r²SCAN gives Zn₂Pt₇Ca₃ (R3̄m) a DOS(EF) of 0.51 per eV per atom.
r²SCAN+rVV10 gives Bi₂TlBr₇ (P1̄) a V/N of 33.5 Å3/atom.
PBEsol predicts that a (001)-oriented surface of V₃Ti (Cmcm) (thickness t = 8.4 Å) has a work function of 4.59 eV.
r²SCAN + spin-orbit coupling predicts that holes in the valence band of In₃SbS₆ (P2₁/m) has a S (600 K, doping 1e+18 cm⁻³) of 701 uV/K, a S (600 K, doping 1e+19 cm⁻³) of 503 uV/K, a S (600 K, doping 1e+20 cm⁻³) of 306 uV/K and a S (600 K, doping 1e+21 cm⁻³) of 127 uV/K.
RPA+ on r²SCAN's orbitals predicts that As migration by the interstitial mechanism in ZnO (wurtzite, charge +3) (remark: In r2SCAN a form with the displaced host atom further from the guest, or the host further rearranged, lies up to 0.4 eV below the lowest compact form; this method missed its lab check) has a hopping barrier within the (0 0 1) plane of 0.97 eV.
r²SCAN shifted to the HSE06 gap gives PuTl₃F₇ (Cm) a RI (589 nm, ⊥ bc plane) of 1.74, a refractive index nb at 589 nm of 1.78 and an index of refraction for c-polarized light (589 nm) of 1.80.
In the lab, Co0.75Mn0.25 (alloy, Fm-3m) shows a saturation moment per atom of 0.5 μB (magnetisation). r²SCAN gives Co₃Mn (R3̄m) a magnetic moment per atom of 2.24 μB/atom.
r²SCAN+U gives CoZnCaF₆ (P3̄1c) a shortest Zn–F distance of 2.03 Å, a shortest Co–F distance of 2.04 Å and a shortest Ca–F distance of 2.28 Å.
r²SCAN+rVV10 shifted to the HSE06 gap gives RbAuThS3 (Cmcm) a static refractive index n(0) of 2.39, an electronic part of the relative permittivity (εel) of 5.70, a real part of the complex refractive index at 589 nm of 2.53, an optical birefringence (λ → ∞) of 0.227, a birefringence at 589 nm of 0.272 and a νd of 13.
r²SCAN gives Cu₅Hf₃ (P4/mmm) a number of 5d electrons per hafnium atom in filled states of 3.3, a normalized first moment of the occupied Hf 5d projected density of states about EF of -2.51 eV, a number of 3d electrons per copper atom in filled states of 9.6 and a normalized first moment of the occupied Cu 3d projected density of states about EF of -3.62 eV.
r²SCAN gives AgLiF₅ (I4̄) (remark: metallic, and in good metals electrons carry most of the heat) a B/G of 2.13, a longitudinal wave velocity of 3.71 km/s, a shear wave velocity of 1.99 km/s, an average sound speed v_avg of 2.23 km/s, a characteristic Debye temperature Θ of 284 K and a glass limit of κ_lat of 0.79 W m-1 K-1.
r²SCAN+U gives Na2TiCl4 (Pbam) a mean Bader basin volume V_Bader of Na of 9.6 Å^3, a mean Bader basin volume V_Bader of Ti of 12.2 Å^3 and a mean Bader basin volume V_Bader of Cl of 31.6 Å^3.
r²SCAN+U gives Mn2PaNbO8 (P1) a shortest Mn–O distance of 1.83 Å, a shortest Nb–O distance of 1.93 Å and a shortest Pa–O distance of 2.21 Å.
r²SCAN with HSE06 band edges predicts that the Hᵢ defect in Ti₂BaF₁₀ (C2/c) has a trap level Et − Ev (0/+) of 5.17 eV.
r²SCAN+rVV10 gives AuGdEuTe₃ (P2₁/m) a 5d-projected local density of states at the Fermi level per eV per europium atom of 0.008, a 4f-projected local density of states at the Fermi level per eV per europium atom of 0.99, a 5d-projected local density of states at the Fermi level per eV per gadolinium atom of 0.010, a 4f-projected local density of states at the Fermi level per eV per gadolinium atom of 0.00, a 5d-projected local density of states at the Fermi level per eV per gold atom of 0.003 and a 5s-projected local density of states at the Fermi level per eV per tellurium atom of 0.00.
PBEsol predicts that Cd₅SSe₃Te (R3m) (uniaxial [112̄0] strain of -1.2%) has a lowest q = 0 optical phonon frequency ν_opt (minus sign if imaginary) of 21.19 cm⁻¹.
r²SCAN+rVV10 predicts that InBa₅Te₆ (C2/m) has an electron DOS mass mde of 8.5 m₀, a CB effective density of states at 300 K of 6.2e+20 cm⁻³, a CB1–CB2 separation within the CBM spin channel of 1.08 eV, a hole effective mass mh* of 5.7 m₀, a DOS effective mass m*_DOS (holes) of 6.0 m₀ and an effective density of states in the valence band at 300 K of 3.7e+20 cm⁻³.
r²SCAN+U gives W₂VAlO₈ (P2/c) a maximum phonon frequency of 842 cm⁻¹, a highest zone-center longitudinal optical phonon frequency of 842 cm⁻¹, a mean vibrational frequency of 409 cm⁻¹, a Debye temperature from the mean phonon frequency of 785 K, a maximum phonon gap width Δω_max of 0 cm⁻¹ and a zero-point vibrational energy (ZPVE) of 76.1 meV/atom.
r²SCAN predicts that Al₆Au₂Pt (Immm) has a CIELAB lightness L* of 89, a color coordinate a* of -5, a CIELAB b* of 65 and a colour coordinate C* (CIELAB) of 65.
HSE06 predicts that Al₂Ca₃Si₂Te₂ (R3̄m) has a computed smallest direct band-gap energy Eg,dir of 0.70 eV, a calculated density of 3.48 g/cm³ and an energy relative to competing phases of 35 meV/atom.
r²SCAN gives Bi₂Ag₉Ca (R3̄m) a shortest Ag–Ag distance of 2.80 Å, a shortest Ag–Bi distance of 3.16 Å and a shortest Ca–Ag distance of 3.28 Å.
r²SCAN+rVV10 gives In(IO₃)₂(OH)·H₂O (P1̄) a number of 5p electrons per iodine atom in filled states of 2.2, a mean energy of the filled iodine 5p states measured from the valence band edge of -4.87 eV, a number of 2p electrons per oxygen atom in filled states of 4.9 and a mean energy of the filled oxygen 2p states measured from the valence band edge of -2.32 eV.
r²SCAN+rVV10 gives ClO₂RuF₆ (P2/c) a V/N of 13.6 Å3/atom.
r²SCAN gives GaNiFeTi (F4̄3m) (remark: metallic, and in good metals electrons carry most of the heat) a B/G of 1.93, a longitudinal wave velocity of 6.07 km/s, a shear wave velocity of 3.36 km/s, an average sound speed v_avg of 3.75 km/s, a characteristic Debye temperature Θ of 481 K and a glass limit of κ_lat of 1.3 W m-1 K-1.
r²SCAN+rVV10 predicts that RbGaZrCl6 (P-31c) has a hole effective mass in the ab plane of 10 m₀.
r²SCAN+rVV10 gives Ia3̄ Y₂O₃(110)/F4̄3m GaSb(110) an interface separation energy of 0.56 J/m2, a shortest interatomic distance across the interface of 1.88 Å and an interface dipole of -1.36 eV.
r²SCAN shifted to the HSE06 gap predicts that PuGdO₄ (I4₁/amd) has a computed offset of the absorption onset above the band gap of 0.47 eV, an energy at which direct absorption first reaches 10 per micrometre of 2.37 eV, a direct contribution to the absorption coefficient at 589 nm of 3.3 per μm and an ideal solar cell efficiency η (thickness L = 0.5 μm, direct absorption) of 20.2 %.
r²SCAN+rVV10 gives P6/mmm HfB2(0001) on P-3m1 BaMg2Bi2(0001) (remark: this method failed a lab check: work of separation) an interface separation energy of 1.97 J/m2.
r²SCAN shifted to the HSE06 gap predicts that CuMgP (F4̄3m) has a static refractive index n(0) of 3.13, an electronic part of the relative permittivity (εel) of 9.80, a real part of the complex refractive index at 589 nm of 3.60, an energy at which direct absorption first reaches 1 per micrometre of 1.83 eV, a computed offset of the absorption onset above the band gap of 0.26 eV and an energy at which direct absorption first reaches 10 per micrometre of 2.70 eV.
r²SCAN+rVV10 predicts that ThCs₂Br₄Cl₂ (C2/m) has a distance to the convex hull of 14 meV/atom, a cohesion energy of 4.06 eV atom⁻¹, a calculated density of 4.47 g/cm³ and an energy of formation including the spin-orbit interaction of -2.233 eV atom⁻¹.
r²SCAN predicts that Na2SnTeO6 (R3) (+1% uniaxial strain along [0001]) has a static relative permittivity of 7.5.
HSE06 gives MoWTe₂Se₂ (P3m1) a computed electronic band gap of 0.64 eV.